* tetragonal PbTiO3, r2SCAN-optimized structure: CAM-B3LYP computed Eg^dir 6.87 eV
* α-LiAlO2: DFT-r2SCAN computed Eg^dir 7.60 eV
* lacunar spinel GaV4Se8 in F-43m: DFT-HSE06 computed Eg^dir 0.93 eV [experiment: band gap 0.17 eV (cubic lacunar spinel, single crystal, 300 K, infrared reflectivity)]
* PaZrN3 in C2/m: DFT-HSE06 computed Eg^dir 2.50 eV, computed band gap in the presence of spin-orbit coupling 2.25 eV, computed direct band gap with SOC 2.49 eV